The measured ionization energy of H is 1312 kJ/mol.

The ionization energy of He is 2372 kJ/mol.

The ionization energy of Li is 520 kJ/mol.

Be's ionization energy is 900 kJ/mol.

B has an ionization energy of 801 kJ/mol.

C's ionization energy is 1086 kJ/mol.

The ionization energy of the N atom is 1402 kJ/mol.

What is the ionization energy of O? It is 1314 kJ/mol.

For F, the ionization energy is 1681 kJ/mol.

The element Ne has an ionization energy of 2081 kJ/mol.